Simulation summary

| compound | space group | theory | remark | result | lab value |
|---|---|---|---|---|---|
| cubic KMnF3 | - | B3LYP | - | spin moment of manganese 4.24 μB | ordered moment = 5 μB (perovskite, for Mn) |
| half-Heusler MnNiSb | - | AM05 | - | spin moment of manganese 3.52 μB; spin moment of nickel 0.32 μB | ordered moment = 3.85 μB (half-Heusler, for Mn, spin moment only, XMCD sum rules), ordered moment = 0.19 μB (for Ni, 15 K, polarized neutron scattering) |
| MnPS3 | C2/m | revPBE+D3 | D3 may have made this false | spin moment of manganese 4.09 μB | ordered moment = 4.43 μB (monoclinic layered, antiferromagnetic, for Mn, neutron powder diffraction) |